First-principles data

With PET-OMAD-S (machine-learned potential), we obtain for TaSi₃C₄ [P3m1] a lowest optical phonon frequency at Γ (imaginary shown as negative) of 80.41 cm⁻¹.

Calculations on ZnSe (zinc selenide) (+0.8% biaxial strain in the (001) plane) with PBE yield a lowest optical phonon frequency at Γ (imaginary shown as negative) of 205.6 cm⁻¹.

Calculations on potassium lanthanum ruthenium oxide (KLaRu₂O₆) [Amm2] (+3.6% biaxial strain in the (001) plane) with MACE-MPA-0 (machine-learned potential) yield a lowest optical phonon frequency at Γ (imaginary shown as negative) of 82.38 cm⁻¹.

Calculations on breithauptite (NiSb) [P63/mmc] (+1.5% uniaxial strain along [0001]) with SevenNet-l3i5 (machine-learned potential) yield a lowest optical phonon frequency at Γ (imaginary shown as negative) of 109.5 cm⁻¹.

Calculations on CsInS2 [I4/mcm] with PBEsol yield a lowest optical phonon frequency at Γ (imaginary shown as negative) of 46.75 cm⁻¹, an average electronic part of the relative permittivity of 4.883, an orientationally averaged refractive index in the long-wavelength limit of 2.210 and an optical anisotropy Δn (ne − no) of 0.292.

With r2SCAN, we obtain for Ta2NbN3 [P-6] a lowest optical phonon frequency at Γ (imaginary shown as negative) of 151.2 cm⁻¹.

Calculations on otavite (cadmium carbonate) [R3̄c] with PBEsol yield a lowest optical phonon frequency at Γ (imaginary shown as negative) of 90.16 cm⁻¹, a lattice thermal conductivity perpendicular to the c axis at 300 K of 4.461 W m-1 K-1 and a κL,c(300 K) of 4.047 W m-1 K-1.

With PBEsol, we obtain for BeH2 [P3121] a lowest optical phonon frequency at Γ (imaginary shown as negative) of 242.8 cm⁻¹.

With PBEsol, we obtain for CaC₂ (calcium carbide) [I4/mmm] (+2.4% biaxial strain in the (100) plane, other dimensions held) a lowest optical phonon frequency at Γ (imaginary shown as negative) of 219.9 cm⁻¹.

Calculations on TaW₂Ti intermetallic [Pmmm] with PBE yield a lowest optical phonon frequency at Γ (imaginary shown as negative) of 122.3 cm⁻¹.

Calculations on Ga₃As₂Sb [P3m1] with r2SCAN yield a lowest optical phonon frequency at Γ (imaginary shown as negative) of 48.54 cm⁻¹.

With PET-OMat-S (machine-learned potential), we obtain for titanium molybdenum nitride (TiMoN) [R3m] a lowest optical phonon frequency at Γ (imaginary shown as negative) of 173.5 cm⁻¹.

Calculations on BGaP₂ [P4̄m2] with PBEsol yield a lowest optical phonon frequency at Γ (imaginary shown as negative) of 162.2 cm⁻¹.

In experiments on ZnTe (F-43m), the thermal conductivity is 0.18 W/(cm K) (300 K, lattice part), the thermal conductivity is 18 W/(m K) (300 K) and the thermal conductivity is 13.21 W/(m K) (295 K, photopyroelectric diffusivity and effusivity). With PBEsol, we obtain for wurtzite zinc telluride a lowest optical phonon frequency at Γ (imaginary shown as negative) of 44.25 cm⁻¹, an isotropic average of the lattice thermal conductivity tensor at 300 K of 17.40 W m-1 K-1, a lattice thermal conductivity perpendicular to the c axis at 300 K of 17.25 W m-1 K-1, a κL,c(300 K) of 17.69 W m-1 K-1 and an average lattice thermal conductivity of the isotopically pure crystal at 300 K of 18.04 W m-1 K-1.

Calculations on vanadium silicide (VSi₃) [I4/mmm] with PET-OMat-S (machine-learned potential) yield a lowest optical phonon frequency at Γ (imaginary shown as negative) of 71.37 cm⁻¹.

Calculations on NbMo intermetallic [Cmme] with MACE-MPA-0 (machine-learned potential) yield a lowest optical phonon frequency at Γ (imaginary shown as negative) of 96.54 cm⁻¹.

With PBEsol, we obtain for L12 scandium trialuminide (at 5 GPa) a lowest optical phonon frequency at Γ (imaginary shown as negative) of 261.4 cm⁻¹, a λ of 0.172 and a conduction-electron mean free path at 300 K of 25.98 nm.

When ScB2 (P6/mmm) is measured, the resistivity is 15 μΩ cm (295 K). Calculations on AlB2-type scandium diboride [P6/mmm] with r2SCAN yield a lowest optical phonon frequency at Γ (imaginary shown as negative) of 418.6 cm⁻¹, an e-ph resistivity at 300 K (I ∥ ab) of 8.473 μΩ·cm, a c-axis ρe-ph at 300 K of 9.376 μΩ·cm, a λ of 0.320 and a conduction-electron mean free path at 300 K of 13.43 nm.

With r2SCAN, we obtain for PtCuAl₃ intermetallic [P3m1] a lowest optical phonon frequency at Γ (imaginary shown as negative) of 117.3 cm⁻¹.

Calculations on wurtzite zinc sulphide [P6₃mc] (+0.75% biaxial strain in the (0001) plane) with LDA yield a lowest optical phonon frequency at Γ (imaginary shown as negative) of 71.29 cm⁻¹.

Calculations on rock-salt hafnium carbide (-0.5% biaxial strain in the (001) plane) with PBE yield a lowest optical phonon frequency at Γ (imaginary shown as negative) of 418.2 cm⁻¹.

With optB88-vdW, we obtain for hexagonal chromium disilicide (at 1.5 GPa) a lowest optical phonon frequency at Γ (imaginary shown as negative) of 209.5 cm⁻¹.

Calculations on chalcopyrite cadmium tin arsenide [I4̄2d] with PBEsol yield a lowest optical phonon frequency at Γ (imaginary shown as negative) of 38.95 cm⁻¹.

With PBEsol, we obtain for tungsten titanium carbide (WTiC) [R3m] a lowest optical phonon frequency at Γ (imaginary shown as negative) of 197.3 cm⁻¹.

Calculations on strontium copper phosphide (SrCuP) [P6₃/mmc] with LDA yield a lowest optical phonon frequency at Γ (imaginary shown as negative) of 100.4 cm⁻¹.

With PET-OMat-S (machine-learned potential), we obtain for WMoIrCu intermetallic [Pmm2] a lowest optical phonon frequency at Γ (imaginary shown as negative) of 94.54 cm⁻¹.

Calculations on TiSi₃O₈ [Cmmm] with PBEsol yield a lowest optical phonon frequency at Γ (imaginary shown as negative) of 141.7 cm⁻¹ and an average electronic part of the relative permittivity of 4.578.

Calculations on TaRhCo₂ intermetallic [P4/mmm] with SevenNet-l3i5 (machine-learned potential) yield a lowest optical phonon frequency at Γ (imaginary shown as negative) of 63.19 cm⁻¹.

With PBEsol, we obtain for zinc-blende mercury selenide (+2.4% biaxial strain in the (001) plane) (remark: doubtful: differences from other cells or methods may come from unequal k-meshes, smearings or other settings) a lowest optical phonon frequency at Γ (imaginary shown as negative) of 115.7 cm⁻¹.

With PBEsol, we obtain for Nb₂HfCN₂ [I4/mmm] a lowest optical phonon frequency at Γ (imaginary shown as negative) of 123.0 cm⁻¹.

With PBE, we obtain for α-GeTe [R3m] (-2% biaxial strain in the (0001) plane) a lowest optical phonon frequency at Γ (imaginary shown as negative) of 107.3 cm⁻¹.

With PET-MAD-S 1.6 (machine-learned potential), we obtain for Ta₂WCN₂ [P3m1] a lowest optical phonon frequency at Γ (imaginary shown as negative) of 117.1 cm⁻¹.